compound; symmetry; case; theory; atomic volume [Å^3/atom]; measured
orthorhombic intermetallic TaRh2; Pnma; -; r²SCAN; 15.1; -
cubic distrontium germanide; Fm-3m; -; r²SCAN; 37.2; Sr2Ge (Pnma): volume = 33.67 Å³/atom (diffraction)
Nb2WMo; P4/mmm; -; MACE-MPA-0 (machine-learned potential); 17.0; -
YbNi2As2; I4/mmm; +1% biaxial strain in the (100) plane; SevenNet-0 (machine-learned potential); 16.5; -
orthorhombic sodium potassium thallium bromide NaKTl2Br4; Cmmm; -; MACE-MPA-0 (machine-learned potential); 36.3; -
monoclinic zinc manganese fluoride ZnMnF5; C2/c; -; r2SCAN+U; 12.6; -
orthorhombic intermetallic TmSc2Cu; Pnma; -; r²SCAN; 22.4; -
tetragonal intermetallic Pd3Cu; I4/mmm; -; PBEsol; 13.8; -
WC-type zirconium monotelluride; -; -; r²SCAN; 24.3; volume = 23.63 Å³/atom (diffraction)
orthorhombic rubidium cadmium zirconium fluoride RbCdZrF7; Cmcm; -; r²SCAN; 16.1; -
BaS9; P1; -; r²SCAN; 29.8; -
trigonal cesium yttrium scandium selenide Cs2YScSe4; P-3m1; biaxially strained by +3.6% in the (11-20) plane; PET-MAD-S 1.6 (machine-learned potential); 32.6; -
tetragonal intermetallic Hf3RuGa2; P4/mmm; -; r²SCAN; 17.7; -
orthorhombic barium strontium oxide BaSr2O3; Fddd; -; r²SCAN; 18.5; -
Ce8CrS17; C2/m; -; r²SCAN; 22.7; -
tetragonal barium magnesium zirconium selenide BaMgZrSe4; P4/nbm; -; PBEsol; 31.0; -
tetragonal barium iron phosphide BaFeP; P4/nmm; -; r2SCAN+rVV10; 25.6; -
monoclinic lanthanum silver telluride LaAg5Te4; C2/m; -; PBEsol; 27.0; -
HgSiN2; I-42d; -; PET-OMAD-S (machine-learned potential); 12.1; -
monoclinic CsTi2(PO3F)2(PO4)F2; P2/c; -; r²SCAN; 15.9; -
orthorhombic intermetallic TaNb5Mo6; Immm; -; r²SCAN; 16.7; -
tetragonal thorium oxyselenide; P4/nmm; -; r2SCAN+rVV10; 19.0; volume = 18.88 Å³/atom (100 K, diffraction)
MnAl; Pm-3m; -; LDA; 12.0; -
orthorhombic sodium platinum selenide Na2PtSe2; Cmc2_1; -; r²SCAN; 22.5; -